First-principles data

[DFT (r2SCAN)] NaHg6In in Cmmm: volume per atom = 25.2 A^3/atom
[DFT (r2SCAN)] Ba₃LiO₆Os in R3̄c: volume per atom = 15.6 A^3/atom
[r2SCAN+rVV10] NPd₂Sr₈ in C2/m: volume per atom = 37.0 A^3/atom
[DFT (PBEsol)] As₂Ga₃In₂P₃ in R3m: volume per atom = 23.2 A^3/atom
[r2SCANh] PdSnZr in F4̄3m: volume per atom = 21.3 A^3/atom; vs lab value: volume = 21.05 Å³/atom (diffraction)
[r2SCAN+U+rVV10] I₅K₂V in C2: volume per atom = 45.3 A^3/atom
[r2SCAN+rVV10] O₅RuSi in P4/nmm: volume per atom = 11.1 A^3/atom
[r2SCAN+U+rVV10] VBr3 in P-1: volume per atom = 27.5 A^3/atom
[r2SCAN+rVV10] LiBaP in P63/mmc: volume per atom = 25.4 A^3/atom
[DFT (PBEsol)] As₃GaIn₄Sb₂ in R3m, biaxially strained by +1% in the (112̄0) plane: volume per atom = 30.0 A^3/atom
[r2SCAN+rVV10] C₁₀H₁₀O₂S₂ in P2₁: volume per atom = 9.9 A^3/atom; vs lab value: volume = 10.77 Å³/atom (293 K, diffraction)
[DFT (r2SCAN)] CuGaSe₄Si in I4̄: volume per atom = 23.3 A^3/atom
[DFT (r2SCAN)] O₄SSiY₂ in Pbcm: volume per atom = 14.0 A^3/atom
[DFT (r2SCAN)] alpha-CrHgO₄: volume per atom = 14.4 A^3/atom
[DFT (r2SCAN)] K2ZnCr2O8·2H2O in C2/c: volume per atom = 12.1 A^3/atom
[DFT (r2SCAN)] RuS₆Ta₃ in P6₃22: volume per atom = 17.1 A^3/atom
[DFT (r2SCAN)] FeGe₃Ni₁₂ in P4/mmm: volume per atom = 11.0 A^3/atom
[DFT (r2SCAN)] Al₃InP₃Sb in Pmm2, biaxially strained by +3% in the (001) plane: volume per atom = 24.5 A^3/atom
[DFT (r2SCAN)] As₄CuMn₄Ni₃ in P4̄3m: volume per atom = 15.1 A^3/atom
[PET-MAD-S 1.6 (machine-learned potential)] Sr4ZnCdO6 in C2/m: volume per atom = 15.5 A^3/atom
[DFT (r2SCAN)] Ba₂MgN₆Re₂ in R3̄m: volume per atom = 17.6 A^3/atom
[hybrid DFT (HSE06)] GaSc2Al2N5 in C2: volume per atom = 12.1 A^3/atom
[r2SCAN+rVV10] AgSe₃ThTl in Cmcm: volume per atom = 27.8 A^3/atom
[DFT (r2SCAN)] GePt₃Si₂ in P2₁/m: volume per atom = 15.5 A^3/atom
[r2SCAN+rVV10] FeTe₂Y₆ in P6̄2m: volume per atom = 26.9 A^3/atom
[r2SCAN+rVV10] Ba₄Bi₅Ge₂ in P2/m: volume per atom = 35.5 A^3/atom
[hybrid DFT (HSE06)] MnPdPt2O6 in Cmmm (remark: not the ground state): volume per atom = 11.2 A^3/atom
[DFT (r2SCAN)] BMg₁₆N₃₂Zr₁₆ in P1, spin-restricted: volume per atom = 11.3 A^3/atom
[PET-OMat-S (machine-learned potential)] Mg₂Na₂PSb in P4mm: volume per atom = 24.7 A^3/atom
[r2SCAN+D4] C₁₆H₁₅ in P1̄, pressure: 1.5 GPa: volume per atom = 7.9 A^3/atom
[DFT (r2SCAN)] MnPt₇ in R3̄m: volume per atom = 15.2 A^3/atom
[r2SCAN+rVV10] LaSb₃ in Pm3̄m: volume per atom = 27.9 A^3/atom